Calculated properties

BaSrLaAlO5 in Fmmm, #69 by an estimate of Ce³⁺'s light (PBEsol ΔSCF and a learned potential's force constants) → estimated ΔE_Stokes(Ce³⁺) 0.38 eV, estimated FWHM of each of the two Ce³⁺ emission bands at 300 K 251 meV
monocalcium aluminate (CaAl2O4) in Pmmn, #59 by an estimate of Ce³⁺'s light (r2SCAN+U ΔSCF and a learned potential's force constants) → estimated ΔE_Stokes(Ce³⁺) 0.18 eV, estimated FWHM of each of the two Ce³⁺ emission bands at 300 K 190 meV
LiSr4B3N6 in Im-3m, #229 by an estimate of Ce³⁺'s light (r2SCAN+U ΔSCF and a learned potential's force constants) → estimated ΔE_Stokes(Ce³⁺) 0.26 eV, estimated FWHM of each of the two Ce³⁺ emission bands at 300 K 214 meV